CaGeIrSn in Cmc2$_1$, at 2 GPa by HISS => theoretical band gap 0.00 eV
Pt$_4$Sb$_4$Th$_3$ in P$\bar{4}$3m by HSE06 with spin-orbit coupling => theoretical band gap 0.91 eV
Bi$_{10}$Ge$_4$O$_{23}$ in P1 by HSEsol => theoretical band gap 3.08 eV
pyrochlore Cd$_2$Nb$_2$O$_7$ by HSE06 hybrid DFT => theoretical band gap 3.61 eV
C2Br3N in Cmc21, at 3 GPa by evGW0@r2SCAN => theoretical band gap 5.45 eV
HfBr2Cl6 in C2/c by HSE06 hybrid DFT => theoretical band gap 3.51 eV
MoSeTe in P6$_3$mc by HSE06 hybrid DFT => theoretical band gap 1.15 eV
KTe$_3$TlZr in P2$_1$/m by HSE06 hybrid DFT => theoretical band gap 0.65 eV
perovskite O$_3$TiY by HSE06 hybrid DFT => theoretical band gap 2.13 eV; vs experiment: band gap = 1.0 eV (orthorhombic perovskite, Mott gap)
TaNb2 in I4/mmm, (001) surface, 9.8 Å film by rev-vdW-DF2 => theoretical band gap 0.00 eV
Sc3NiGa3Ge2 in P-62m by HSE12s => theoretical band gap 0.00 eV
Ag$_2$HgS$_3$SeSi in Cm by DD-RSH-CAM with spin-orbit coupling => theoretical band gap 1.68 eV
GeNi$_3$Ta$_2$ in P6$_3$/mmc, (10$\bar{1}$0) facet, 12.6 Å film by HSE06 hybrid DFT => theoretical band gap 0.00 eV
BrCa$_2$CuO$_2$ in R$\bar{3}$m by HSE06 hybrid DFT => theoretical band gap 4.19 eV
S$_4$TaTl$_3$ in I$\bar{4}$3m by r2SCAN0 => theoretical band gap 4.18 eV; vs experiment: optical gap = 2.6 eV (optical transmittance edge)
MgMoO$_3$ in Cmcm by r2SCAN+U => theoretical band gap 1.34 eV
CCo$_2$SnY$_2$ in Immm by r2SCAN meta-GGA => theoretical band gap 0.00 eV
CsBiN in C2/m, +2% biaxial strain in the (010) plane, other dimensions held by r2SCAN+SOC => theoretical band gap 0.00 eV
HfO$_8$Si$_2$Ti in P3 by rSCAN => theoretical band gap 4.68 eV
GaHf$_2$Sb$_3$ in P$\bar{4}$m2 by r2SCAN+rVV10 => theoretical band gap 0.00 eV
CoFe$_2$Ga$_2$Rh$_3$ in Fmmm by HSE06 hybrid DFT => theoretical band gap 0.00 eV
TaTe$_2$ in R3m by HSE06 hybrid DFT => theoretical band gap 0.32 eV; vs experiment: TaTe2 (C2/m): band gap = 0 eV (metallic, no gap)
NbNiPd in Pmmn by r2SCAN meta-GGA => theoretical band gap 0.00 eV
Au$_2$K$_2$Se$_4$Ti in C222 by B3PW91 => theoretical band gap 1.97 eV